Crystal  Symmetry  System  Functional  Remark  Result  observed
magnesium nickel oxide MgNiO2  P4/mmm  600 K  r2SCAN+U  -  cutoff frequency for 50% of the phonon heat transport 96 1/cm; cutoff frequency for 90% of the phonon heat transport 333 1/cm  -
barium tungstate (BaWO4)  P21/m  -  r2SCAN meta-GGA  -  formation energy -2.8 eV atom⁻¹  BaWO4 (tetragonal, I41/a): formation enthalpy = -1634 kJ/mol, or -2.823 eV/atom
intermetallic FeNi4Al (100)  C2/m  15.2 Å thick  DFT (PBEsol)  -  density of states within about 0.2 eV of the Fermi energy 0.895 states/eV per atom; near-EF spin polarization -36.81 %; maximum local spin moment 2.584 μ_B  -
GeNb2Se6  C2/m  -  r2SCAN+rVV10  -  unscreened plasma frequency 2.99 eV; root-mean-square Fermi velocity 4.66 ×10⁵ m/s; ρλ 28.6 ×10⁻¹⁶ Ω m²; lowest Drude plasma frequency 0.63 eV; Drude plasma energy (maximum over directions) 4.29 eV; product of resistivity and electron mean free path along the most favourable axis 15.7 ×10⁻¹⁶ Ω m²  -
WIrCu  P4/nmm  -  DFT (PBEsol)  without LO-TO splitting  top zone-centre optical mode 251 1/cm  -
strontium aluminum arsenide Sr3Al2As4  C2/c  As interstitial (As_{i})  r2SCAN+rVV10 with HSE06 band edges  -  ε(+/0) − Ev 0.29 eV; Ec − ε(+/0) 1.49 eV  -
thallium cobalt niobium sulfide TlCoNbS3  P21/m  -  r2SCAN meta-GGA  -  Tl 6s electron count per atom (filled states) 1.8; occupied Tl 6s band center relative to the valence band maximum -5.48 eV; Tl 6p electron count per atom (filled states) 0.9; Co 3d electron count per atom (filled states) 7.7; occupied Co 3d band center relative to the valence band maximum -2.40 eV; Nb 4d electron count per atom (filled states) 4.0  -
intermetallic CeAuIn  P-62m  -  r2SCAN meta-GGA  the magnetic order is undecided  maximum atomic magnetic moment μ_max 1.04 μ_B; net magnetization 0.18 T; spin polarization ratio at the Fermi energy (absolute value) 11 %  -
InAlSb2  P-4m2  -  r2SCAN meta-GGA  -  one-dimensional root-mean-square displacement of aluminum at 0 K 5.5 pm; one-dimensional root-mean-square displacement of aluminum at 300 K 11.1 pm; one-dimensional root-mean-square displacement of indium at 0 K 4.3 pm; one-dimensional root-mean-square displacement of indium at 300 K 11.7 pm; one-dimensional root-mean-square displacement of antimony at 0 K 4.0 pm; one-dimensional root-mean-square displacement of antimony at 300 K 10.6 pm  -
cesium difluorophosphate (CsPO2F2)  Pnma  n-type carriers  HSE06 with spin–orbit coupling  -  absolute Seebeck coefficient S(T = 600 K) at doping level N = 1e+18 cm⁻³ -496 uV/K; absolute Seebeck coefficient S(T = 600 K) at doping level N = 1e+19 cm⁻³ -300 uV/K; absolute Seebeck coefficient S(T = 600 K) at doping level N = 1e+20 cm⁻³ -126 uV/K  -
intermetallic Rh3Ga2Al  P4/mmm  using the Co3Ga2Al cell parameters  HSE06 hybrid DFT  -  density of states within about 0.2 eV of the Fermi energy 0.169 states/eV per atom  -
SrSi7N10  Pc  -  r2SCAN meta-GGA  -  pressure coefficient dω/dp of the highest optical phonon 6.6 cm-1/GPa; mode Grüneisen parameter γ(ω_max) 0.90; minimum mode Grüneisen parameter γ_min (ω ≥ 50 cm-1) -1.5; B0 164 GPa  -
C16H13NO5S2Se  P21  -  r2SCAN+rVV10  -  theoretical band gap 3.0 eV  -
tetragonal FePt(101)/tetragonal CoPt(101) interface  -  -  r2SCAN+rVV10  -  work of separation 4.38 J m-2; d_min (film–substrate) 2.64 angstrom; contact potential across the interface -0.337 eV  -
4BS (Pb5SO8)  -  +2% (001) biaxial strain  GW (G0W0 from PBE)  -  theoretical band gap 3.2 eV  -
orthorhombic germanium monoselenide  -  300 K  r2SCAN+rVV10  -  κ_lat 4.7 W/(m K); isotopically pure lattice thermal conductivity 4.9 W/(m K); phonon thermal conductivity κph in grains of size 100 nm 3.5 W/(m K); phononic thermal diffusivity 2.8 mm²/s; isochoric heat capacity per unit volume 1.68 MJ/(m³ K); heat-capacity-weighted anharmonic phonon linewidth as a percentage of frequency 0.98  thermal conductivity = 2.5 W/(m K) (300 K)